Computed values

| compound | symmetry | system | functional | result | expt. |
|---|---|---|---|---|---|
| Cu2SiTe3 | Cc, #9 | - | DFT-HSE06 | calculated direct band gap 1.06 eV; ρ 5.66 g cm⁻³; energy above the lowest-energy combination of other phases -5 meV/atom | Cu2SiTe3 (cubic or tetragonal): density 5.47 g/cm³ (300 K) |
| Ta3Be2 | P4/mbm | - | r2SCAN+rVV10 | bulk modulus 197 GPa | - |
| FeMnSrC2 | I-4m2, #119 | - | DFT-r2SCAN | volume per atom 14 Å³ per atom | - |
| HfAg3F7 | Cm, #8 | O-on-F substitution (OF), on the 4b lattice site at 0.36, 0.19, 0.86 | r2SCAN with HSE06 band edges | ZPL position for hole capture by a center of charge -1 1.79 eV; relaxation energy E_rel (hole capture, initial charge -1) 0.90 eV; classical NMP hole-capture barrier (initial charge state -1) 0.22 eV; peak photon energy emitted if hole capture by the -1 charge state is radiative 0.89 eV | - |
| Tl2CdGeTe4 | I-42m | - | r2SCAN shifted to the HSE06 gap + SOC | calculated E_onset − Eg 0.44 eV; direct absorption edge (α = 10 μm⁻¹) 1.57 eV; direct absorption coefficient at 589 nm 22 per μm; theoretical maximum power conversion efficiency of a 0.5 μm thick solar cell from direct absorption 15.7 % | - |
| GeSi5C5Sn | P3m1 | at 20 GPa | GFN1-xTB (tight binding) | calculated bandgap energy 0.0 eV | - |
| SnK2O3 | Pnma, #62 | - | DFT-HSE06 | calculated bandgap energy 4.0 eV | - |
| LiBa2ReN4 | P21/m | - | DFT-r2SCAN | conduction-band density-of-states effective mass 0.93 m0; effective density of states in the conduction band at 300 K 2.3e+19 cm⁻³; gap to the next-higher conduction band 1.02 eV; mh 4.5 m0; hole DOS effective mass 8.1 m0; effective density of states in the valence band at 300 K 5.8e+20 cm⁻³ | - |
| Al7Ag | P-1, #2 | - | DFT-r2SCAN | ε′(633 nm) -37; imaginary part of the dielectric function at 633 nm 33 | - |
| P63/mmc BN(0001) on C2/m Y2Si2O7(110) | - | - | r2SCAN+rVV10 | separation work 0.37 J/m2; minimum distance across the interface d_min 2.72 Å; interface dipole potential -0.37 eV | - |
| β-Ga2O3 | C2/m, #12 | Ag interstitial defect (Ag_i) | r2SCAN, against HSE06's band edges | deepest defect level measured from the nearest band edge 1.16 eV | - |
| AlAg14Mg | Amm2, #38 | - | DFT-r2SCAN | plasma energy 6.71 eV; √⟨v_F²⟩ 10.1 ×10⁵ m/s; resistivity–mean free path product (ρλ) 12.1 ×10⁻¹⁶ Ω m²; smallest intraband plasma frequency 6.59 eV; plasma frequency along the direction where it is highest 6.80 eV; ρλ product along the best axis 11.8 ×10⁻¹⁶ Ω m² | - |
| AgY4SeS2 | P2/m, #10 | - | DFT-r2SCAN | nearest-neighbour bond length d(Y–S) 2.78 Å; nearest-neighbour bond length d(Y–Se) 2.90 Å; nearest-neighbour bond length d(Ag–Y) 2.91 Å | - |
| P-4m2 InGaP2(112) [zincblende (110)] on P21/c SrNb2O6(010) | - | - | r2SCAN+rVV10 with HSE06 band edges | valence band offset ΔEv (positive if lower in the substrate) 3.31 eV; conduction band offset ΔEc (positive if lower in the substrate) 0.58 eV | - |
| HfSc2MgSe6 | R3, #146 | - | DFT-HSE06 | calculated bandgap energy 2.0 eV | - |
| Fe3Fr2F8 | C2/m, #12 | - | r2SCAN+U | energy above the hull (EAH) 32 meV/atom; ρ 5.15 g cm⁻³; formation energy with SOC -2.637 eV atom⁻¹ | - |
| C13H10N4O5 | C2, #5 | (010)-plane biaxial strain: -3% | rVV10 | volume per atom 9 Å³ per atom | unstrained C13H10N4O5 (C2): volume 9.89 Å³/atom (120 K, diffraction) |
| Y8CTe3S3 | R-3m, #166 | neutral Y vacancy (VY) (3-fold site), 30 atoms per supercell, pure elements as reference | DFT-r2SCAN | E_f 1.8 eV | - |
| AlSiAsS | P3m1 | - | r2SCAN+rVV10 | Pugh's ratio B/G 1.64; speed of sound (longitudinal) 4.60 km/s; transverse sound velocity 2.67 km/s; vm 2.96 km/s; Debye temperature TD 312 K; minimum phonon thermal conductivity 0.69 W/mK | - |
| ordered Ge0.125Si0.875 | Cmm2, #35 | - | DFT-HSE06 | calculated minimum direct energy gap 0.952 eV | - |
| ordered Hf1.5Ti0.5Ni | Fd-3m, #227 | - | DFT-r2SCAN | magnetization M 0.0 μB per atom | - |
| AgZnAsO4 | I-4 | N on O's site | r2SCAN with HSE06 band edges | ZPL position for hole capture by a center of charge -1 1.72 eV; peak photon energy emitted if hole capture by the -1 charge state is radiative 1.18 eV | - |
| Rh2MnPb | Fm-3m | (110) surface | DFT-r2SCAN | workfunction 4.4 eV | - |
| V8Ti | I4/mmm, #139 | - | DFT-r2SCAN | logarithmic volume derivative of the magnetic moment 12.0; K 134 GPa | - |